Compound & Space group & Method & Remark & Result & measured \\
\hline
YZrN2 & R-3m & DFT (r2SCAN) & - & ω_max 542 cm-1; mean vibrational frequency 322 cm-1; Debye temperature Θ_D based on the mean phonon frequency ⟨ω⟩ 618 K; widest phononic band gap 123 cm-1; zero-point energy correction 59.9 meV atom⁻¹; heat capacity per unit mass at constant volume and 298 K 0.386 J/(g K) & - \\
KLiTmF5 & P2_1/c, #14 & DFT (r2SCAN) & - & ω_max 583 cm-1; mean vibrational frequency 265 cm-1; Debye temperature Θ_D based on the mean phonon frequency ⟨ω⟩ 509 K; widest phononic band gap 0 cm-1; zero-point energy correction 49.3 meV atom⁻¹; heat capacity per unit mass at constant volume and 298 K 0.551 J/(g K) & - \\
Ba2P2O7 & Pnma, #62 & DFT (r2SCAN) & - & ω_max 1173 cm-1; frequency of the uppermost LO branch as q → 0 1173 cm-1; mean vibrational frequency 445 cm-1; Debye temperature Θ_D based on the mean phonon frequency ⟨ω⟩ 855 K; widest phononic band gap 189 cm-1; zero-point energy correction 82.8 meV atom⁻¹ & - \\
SrB12H12 & P31c & DFT (r2SCAN) & - & ω_max 2611 cm-1; mean vibrational frequency 1019 cm-1; Debye temperature Θ_D based on the mean phonon frequency ⟨ω⟩ 1954 K; widest phononic band gap 1430 cm-1; zero-point energy correction 189.5 meV atom⁻¹; heat capacity per unit mass at constant volume and 298 K 0.955 J/(g K) & - \\
Sr(OH)2·H2O & Pmc2_1, #26 & r²SCAN+rVV10 & - & ω_max 3779 cm-1; frequency of the uppermost LO branch as q → 0 3778 cm-1; mean vibrational frequency 968 cm-1; Debye temperature Θ_D based on the mean phonon frequency ⟨ω⟩ 1857 K; widest phononic band gap 1104 cm-1; zero-point energy correction 180.0 meV atom⁻¹ & - \\
AgScCr2O8·2H2O & P-1 & DFT (r2SCAN) & - & ω_max 3527 cm-1; frequency of the uppermost LO branch as q → 0 3527 cm-1; mean vibrational frequency 658 cm-1; Debye temperature Θ_D based on the mean phonon frequency ⟨ω⟩ 1263 K; widest phononic band gap 1842 cm-1; zero-point energy correction 122.4 meV atom⁻¹ & - \\
FeCrIrO6 & P-31c & r²SCAN+U & may be too low, without LO-TO splitting & ω_max 707 cm-1 & - \\
Ta3Co5B2 & P4/mbm, #127 & DFT (r2SCAN) & may be too low, without LO-TO splitting & ω_max 626 cm-1 & - \\
rock-salt LuBi & Fm-3m & r²SCAN+rVV10 & - & ω_max 129 cm-1; mean vibrational frequency 90 cm-1; Debye temperature Θ_D based on the mean phonon frequency ⟨ω⟩ 172 K; widest phononic band gap 0 cm-1; zero-point energy correction 16.7 meV atom⁻¹; heat capacity per unit mass at constant volume and 298 K 0.128 J/(g K) & - \\
Zr3SiO8 & I-42m, #121 & DFT (r2SCAN) & - & ω_max 927 cm-1; frequency of the uppermost LO branch as q → 0 927 cm-1; mean vibrational frequency 423 cm-1; Debye temperature Θ_D based on the mean phonon frequency ⟨ω⟩ 811 K; widest phononic band gap 75 cm-1; zero-point energy correction 78.6 meV atom⁻¹ & - \\
BaGa2Se4 & I422, #97 & r²SCAN+rVV10 & - & ω_max 290 cm-1; mean vibrational frequency 143 cm-1; Debye temperature Θ_D based on the mean phonon frequency ⟨ω⟩ 274 K; widest phononic band gap 21 cm-1; zero-point energy correction 26.5 meV atom⁻¹; heat capacity per unit mass at constant volume and 298 K 0.280 J/(g K) & - \\
Ag6GeO4(SO4) & I4_1/amd, #141 & DFT (r2SCAN) & may be too low, without LO-TO splitting & ω_max 1086 cm-1 & - \\
Sr11Ir4O24 & I4_1/a, #88 & DFT (r2SCAN) & may be too low, without LO-TO splitting & ω_max 740 cm-1 & - \\
Cu6GeMoS8 & P6_3mc, #186 & DFT (r2SCAN) & - & ω_max 443 cm-1; mean vibrational frequency 216 cm-1; Debye temperature Θ_D based on the mean phonon frequency ⟨ω⟩ 415 K; widest phononic band gap 51 cm-1; zero-point energy correction 40.2 meV atom⁻¹; heat capacity per unit mass at constant volume and 298 K 0.444 J/(g K) & - \\
Li4P2S6 & P-3m1, #164 & DFT (r2SCAN) & - & ω_max 612 cm-1; mean vibrational frequency 270 cm-1; Debye temperature Θ_D based on the mean phonon frequency ⟨ω⟩ 518 K; widest phononic band gap 74 cm-1; zero-point energy correction 50.3 meV atom⁻¹; heat capacity per unit mass at constant volume and 298 K 0.904 J/(g K) & - \\
BaNd2CoS5 & I4/mcm & DFT (r2SCAN) & - & ω_max 402 cm-1; frequency of the uppermost LO branch as q → 0 398 cm-1; mean vibrational frequency 172 cm-1; Debye temperature Θ_D based on the mean phonon frequency ⟨ω⟩ 330 K; widest phononic band gap 69 cm-1; zero-point energy correction 32.0 meV atom⁻¹ & - \\
NaGaBr4 & Pnma, #62 & r²SCAN+rVV10 & - & ω_max 304 cm-1; frequency of the uppermost LO branch as q → 0 304 cm-1; mean vibrational frequency 120 cm-1; Debye temperature Θ_D based on the mean phonon frequency ⟨ω⟩ 229 K; widest phononic band gap 47 cm-1; zero-point energy correction 22.2 meV atom⁻¹ & - \\
YBi2Cu2O4Se2 & I4/mmm, #139 & r²SCAN+rVV10 & - & ω_max 576 cm-1; mean vibrational frequency 228 cm-1; Debye temperature Θ_D based on the mean phonon frequency ⟨ω⟩ 437 K; widest phononic band gap 0 cm-1; zero-point energy correction 42.4 meV atom⁻¹; heat capacity per unit mass at constant volume and 298 K 0.282 J/(g K) & Debye temperature = 239 K (from the low-temperature heat capacity, on a polycrystal) \\
BaSrCa2Se4 & P2/m & r²SCAN+rVV10 & - & ω_max 249 cm-1; frequency of the uppermost LO branch as q → 0 249 cm-1; mean vibrational frequency 129 cm-1; Debye temperature Θ_D based on the mean phonon frequency ⟨ω⟩ 248 K; widest phononic band gap 0 cm-1; zero-point energy correction 24.1 meV atom⁻¹ & - \\
FeSb2Se4 & C2/m, #12 & r²SCAN+rVV10 & - & ω_max 241 cm-1; frequency of the uppermost LO branch as q → 0 241 cm-1; mean vibrational frequency 122 cm-1; Debye temperature Θ_D based on the mean phonon frequency ⟨ω⟩ 233 K; widest phononic band gap 0 cm-1; zero-point energy correction 22.6 meV atom⁻¹ & - \\
CsAuF4 & Immm, #71 & DFT (r2SCAN) & - & ω_max 627 cm-1; frequency of the uppermost LO branch as q → 0 627 cm-1; mean vibrational frequency 227 cm-1; Debye temperature Θ_D based on the mean phonon frequency ⟨ω⟩ 436 K; widest phononic band gap 275 cm-1; zero-point energy correction 42.3 meV atom⁻¹ & - \\
YCu4Al8 & I4/mmm & DFT (r2SCAN) & - & ω_max 388 cm-1; mean vibrational frequency 220 cm-1; Debye temperature Θ_D based on the mean phonon frequency ⟨ω⟩ 422 K; widest phononic band gap 15 cm-1; zero-point energy correction 40.9 meV atom⁻¹; heat capacity per unit mass at constant volume and 298 K 0.523 J/(g K) & - \\
PdPtTeO6 & P-31c & DFT (r2SCAN) & - & ω_max 664 cm-1; frequency of the uppermost LO branch as q → 0 650 cm-1; mean vibrational frequency 385 cm-1; Debye temperature Θ_D based on the mean phonon frequency ⟨ω⟩ 739 K; widest phononic band gap 136 cm-1; zero-point energy correction 71.6 meV atom⁻¹ & - \\
Sr2GaNbO6 & I4/m, #87 & DFT (r2SCAN) & - & ω_max 834 cm-1; mean vibrational frequency 321 cm-1; Debye temperature Θ_D based on the mean phonon frequency ⟨ω⟩ 615 K; widest phononic band gap 122 cm-1; zero-point energy correction 59.7 meV atom⁻¹; heat capacity per unit mass at constant volume and 298 K 0.460 J/(g K) & - \\